| Crystal | Space group | Theory | Result | experiment |
|---|---|---|---|---|
| LiAcS2 | #166 | r²SCAN+rVV10 | ρ_calc 5.02 g/cm3; energy relative to the most stable decomposition products 126 meV/atom; cohesive energy Ec 4.95 eV per atom | - |
| Sr3MgHfO6 | #167 | r²SCAN | ρ_calc 5.87 g/cm3; energy relative to the most stable decomposition products 89 meV/atom; cohesive energy Ec 5.97 eV per atom | - |
| Rb2LiTaO4 | #36 | r²SCAN+rVV10 | ρ_calc 4.86 g/cm3; energy relative to the most stable decomposition products 23 meV/atom; cohesive energy Ec 5.40 eV per atom | - |
| ordered W0.5Mo0.5 | #11 | GGA-PBEsol | ρ_calc 14.97 g/cm3; average nearest-neighbour interatomic distance 2.715 Å; lattice parameter along the a axis 2.719 Å; lattice constant b 4.452 Å; unit-cell parameter c 5.206 Å; conventional unit-cell parameter β 100.0 degrees | - |
| RbKLaTaO5 | #129 | r²SCAN | ρ_calc 5.36 g/cm3; cohesive energy Ec 5.97 eV per atom | - |
| K3LiNiCl6 | #166 | r²SCAN+U+rVV10 | ρ_calc 2.31 g/cm3; energy relative to the most stable decomposition products 48 meV/atom | - |
| TaSe2 | Imm2 | GGA-PBE | ρ_calc 8.62 g/cm3; energy relative to the most stable decomposition products 222 meV/atom; cohesive energy Ec 5.06 eV per atom; N(EF) 0.45 per eV per atom | TaSe2 (α): density = 8.6 g/cm³ |
| TlAgTe | #129 | r²SCAN+rVV10 | ρ_calc 8.47 g/cm3; cohesive energy Ec 2.90 eV per atom | - |
| V2IrB2 | Pnnm | r²SCAN | ρ_calc 10.37 g/cm3; energy relative to the most stable decomposition products 48 meV/atom; cohesive energy Ec 6.52 eV per atom; N(EF) 0.50 per eV per atom | - |
| LaGeSi | P-6m2 | r²SCAN | ρ_calc 5.76 g/cm3; N(EF) 0.74 per eV per atom | - |
| Re2RuRh2 | R3m | r²SCAN | ρ_calc 16.05 g/cm3; cohesive energy Ec 6.55 eV per atom; N(EF) 1.04 per eV per atom | - |
| Rb3Y2Ta3O12 | #8 | r²SCAN | ρ_calc 6.89 g/cm3; energy relative to the most stable decomposition products 52 meV/atom; cohesive energy Ec 6.49 eV per atom | - |
| Dy2Rh3Si | R-3m | GGA-PBE | ρ_calc 10.52 g/cm3; energy relative to the most stable decomposition products 3 meV/atom; N(EF) 0.53 per eV per atom | - |
| Ba3MoO6 | #148 | r²SCAN | ρ_calc 5.45 g/cm3; energy relative to the most stable decomposition products 60 meV/atom; cohesive energy Ec 5.63 eV per atom | - |
| 4H-zinc sulphide | - | r²SCAN+rVV10 | ρ_calc 4.18 g/cm3; energy relative to the most stable decomposition products -569 meV/atom; cohesive energy Ec 3.35 eV per atom | ZnS (phase not stated): cohesive energy = 615.51 kJ/mol (atomisation enthalpy at 298 K); ZnS (β, hexagonal 6mm, P63mc): density = 4.1 g/cm³ (single crystal) |
| W4AlC5 | #194 | GGA-PBE | ρ_calc 13.29 g/cm3; energy relative to the most stable decomposition products 89 meV/atom; cohesive energy Ec 7.68 eV per atom; N(EF) 0.34 per eV per atom | - |
| KCuMn3S4 | #46 | GGA-PBE | ρ_calc 3.15 g/cm3; energy relative to the most stable decomposition products -19 meV/atom; cohesive energy Ec 3.89 eV per atom | - |
| AgBeAsO4 | R-3m | r²SCAN+rVV10 | ρ_calc 4.73 g/cm3; energy relative to the most stable decomposition products 71 meV/atom; cohesive energy Ec 4.65 eV per atom | - |
| LaLuS3 | #62 | r²SCAN | ρ_calc 5.59 g/cm3; energy relative to the most stable decomposition products -13 meV/atom; cohesive energy Ec 5.87 eV per atom | - |
| 2H-SiC | P63mc | r²SCAN | ρ_calc 3.22 g/cm3; energy relative to the most stable decomposition products -295 meV/atom; cohesive energy Ec 6.44 eV per atom | density = 3.2 g/cm³ (2H wurtzite, single crystal, X-ray density, X-ray diffraction); SiC (F-43m): cohesive energy = 6.48 eV per atom (with the zero-point energy taken out) |
| Ba2LaCuTe4 | #122 | GGA-PBE | ρ_calc 6.14 g/cm3; energy relative to the most stable decomposition products 74 meV/atom; cohesive energy Ec 4.02 eV per atom | - |
| Nb3Co | Pm-3n | r²SCAN | ρ_calc 8.61 g/cm3; energy relative to the most stable decomposition products 58 meV/atom; cohesive energy Ec 6.02 eV per atom | - |
| LaRu2Si2 | #139 | r²SCAN | ρ_calc 7.38 g/cm3; energy relative to the most stable decomposition products -106 meV/atom; cohesive energy Ec 6.12 eV per atom; N(EF) 0.37 per eV per atom | - |
| Fe6Rh9Sn5 | #82 | GGA-PBE | ρ_calc 10.19 g/cm3; energy relative to the most stable decomposition products 24 meV/atom; cohesive energy Ec 5.09 eV per atom; N(EF) 0.43 per eV per atom | - |